| compound | symmetry | system | experimental value | method | remark | result |
|---|---|---|---|---|---|---|
| Ni(N2H4)3(NO3)2 | P-3c1, no. 165 | - | - | r²SCAN+rVV10 | - | hydrostatic pressure coefficient of the energy gap -171 meV/GPa; theoretical ∂Eg/∂(ln V) 7.45 eV; theoretical logarithmic volume derivative of the minimum direct bandgap 7.56 eV; d ln μ/d ln V of the magnetic moment μ -0.03; bulk modulus 43.7 GPa |
| ScBO3 (10-14) [R-3c] on SiO2 (001) [P41212] | - | - | - | r²SCAN+rVV10 | - | shortest film–substrate distance 1.69 Å |
| Th2S3 | Pnma, no. 62 | - | - | r2SCAN meta-GGA | - | N_6d(EF) of Th in states/(eV·Th atom) 0.56; N_5f(EF) of Th in states/(eV·Th atom) 0.36; N_3p(EF) of S in states/(eV·S atom) 0.043 |
| Ir2CuSn | Fm-3m, no. 225 | - | - | DFT (PBEsol) | - | theoretical energy gap 0.00 eV |
| ScNi2Si2 | I4/mmm, no. 139 | - | - | r2SCAN meta-GGA | - | shear modulus 68 GPa; E 178 GPa |
| Pd3Sn | P63/mmc, no. 194 | - | - | PBEsol+DMFT | - | max. long-lived d moment (PM state) 0.000 Bohr magnetons; largest instantaneous d-shell magnetic moment 0.676 Bohr magnetons; m*/m_band 1.029 |
| Ag2SnSbSe4 | P2/m, no. 10 | under biaxial strain of -3.6% in the (001) plane, other dimensions fixed | - | r²SCAN+D3(BJ) | - | density of electronic states g(E) within roughly 0.2 eV on either side of the Fermi level 0.186 states/eV per atom |
| MgBeSn2P4 | I-4, no. 82 | Mg_Sn, defect at 2d (0, 0.5, 0.75), synthesis conditions under which it forms most readily | - | r²SCAN with HSE06 band edges | further charges may be stable | ΔHf (EF = E_VBM + Eg/2) 1.33 eV |
| P2O3 | R3m, no. 160 | - | P2O3 (P21/m): volume = 16.60 Å³/atom (diffraction) | r²SCAN+D3(BJ) | - | volume per atom 16.6 Å³ per atom |
| ML BiOI in contact with Ga (010) | - | - | - | r²SCAN+rVV10 with HSE06 band edges | this method failed a lab check: a barrier's change between two contacts, against spectra | p-type Schottky barrier height 2.32 eV |
| Ca2CrF6 | P21/c, no. 14 | - | - | r²SCAN+U | - | m(Cr) 3.12 Bohr magnetons |
| SeS | Fddd, no. 70 | - | - | r²SCAN+rVV10 | - | average Bader volume per Se atom 32.6 Å3; average Bader volume per S atom 29.5 Å3 |
| CaPdAl9 | P63/mmc, no. 194 | - | - | r2SCAN meta-GGA | - | N_3d(EF) of Ca in states/(eV·Ca atom) 0.26; N_4d(EF) of Pd in states/(eV·Pd atom) 0.13; N_3p(EF) of Al in states/(eV·Al atom) 0.22 |
| NaLi2AcBi2 | P-3m1, no. 164 | constrained to the NaLi2AcSb2 lattice | - | HSE06 hybrid DFT | - | theoretical smallest direct gap 1.320 eV |
| P63mc AlN(10-10) on Ia-3 AgSbF6(100) | - | - | - | r²SCAN+rVV10 | - | work of separation (WoS) 1.12 J/m^2; shortest film–substrate distance 1.94 Å; interface dipole potential 0.53 eV |
| MgZn2F6 | P-31m, no. 162 | hole carriers | - | HSE06+SOC | - | (PF/τ)_max (300 K) 18 ×10¹⁰ W/(m K² s); (PF/τ)_max (600 K) 32 ×10¹⁰ W/(m K² s); (PF/τ)_max (900 K) 37 ×10¹⁰ W/(m K² s) |
| GeBi4Se7 | P-3m1, no. 164 | - | - | HSE06 hybrid DFT | - | theoretical largest Eg near the Fermi energy 0.883 eV; theoretical energy of the lowest unoccupied state relative to the highest occupied state 0.883 eV |
| BaV2F6 | P-31m, no. 162 | - | - | WC | not the ground state | formation energy from the elements -2.86 eV atom⁻¹ |
| SrCaAuSb | F-43m, no. 216 | - | - | TASK | - | direction-averaged hole mass mh (harmonic mean) 0.149 mₑ |
| C18H14ClN3 | P-1, no. 2 | - | - | r²SCAN+rVV10 | - | formation energy from the elements 0.00 eV atom⁻¹ |
| Ti2AlAg | P4/mmm | - | - | r2SCAN meta-GGA | doubtful: a missing or small moment may come from starting with too little spin, or none | formation energy from the elements -0.16 eV atom⁻¹ |
| Ru/ZnSe (110) metal-semiconductor junction | - | - | - | r2SCAN meta-GGA | - | interface energy 1.84 J/m^2 |
| AcBeZrN3 | P21/m, no. 11 | - | - | r2SCAN meta-GGA | - | principal component of the electric field gradient at the zirconium site 6.47 ×10²¹ V/m²; Zr quadrupolar asymmetry parameter ηQ 0.95; unsigned quadrupole coupling constant (QCC) of Zr 27.5 MHz; highest nuclear quadrupole resonance frequency of zirconium 7.34 MHz |
| TlAg2CeBr6 | R3, no. 146 | - | - | HSE06 hybrid DFT | - | theoretical energy gap 3.52 eV |